Calculated properties

| Crystal | Space group | Method | Volume [Å³/atom] | measured |
|---|---|---|---|---|
| CaHfAs₂O₈ | C2/m, no. 12 | r²SCAN+rVV10 | 13.7 | - |
| Mg2CdZnO4 | Cm | PBEsol | 12.8 | - |
| SnZnCu₂Se₂S₂ | Cmm2, no. 35 | r²SCAN | 21.4 | - |
| Ga₂InTi₆ | P4₂/mnm, no. 136 | r²SCAN | 17.1 | - |
| WNb | Cmmm, no. 65 | r²SCAN | 16.8 | - |
| AlCuSiSe₄ | I4̄, no. 82 | r²SCAN | 23.3 | - |
| Al4NP2Sb | P3m1 | mBEEF | 19.6 | - |
| IrBr2Cl2 | P2/m | r²SCAN+rVV10 | 24.4 | - |
| barium titanium germanate | Cmm2, no. 35 | r²SCAN+D4 | 15.7 | volume = 15.61 Å³/atom (diffraction) |
| ZnPt₂Sr₂ | Immm, no. 71 | r²SCAN | 23.4 | - |
| Mn₂AcBa₃O₈ | Amm2, no. 38 | r²SCAN+U | 14.8 | - |
| cubic Laves phase Pt₂Ho | - | HSE06+D3 | 17.5 | volume = 18.19 Å³/atom (diffraction) |
| barium tritelluride | P4̄2₁m, no. 113 | r²SCAN+rVV10 | 35.0 | - |
| Zn₇Pd₄La₃ | C2/m, no. 12 | r²SCAN | 19.1 | - |
| TlScSe₂ | R3̄m, no. 166 | r²SCAN | 26.2 | - |
| NbKI₆ | F4̄3m, no. 216 | r²SCAN+rVV10 | 44.4 | - |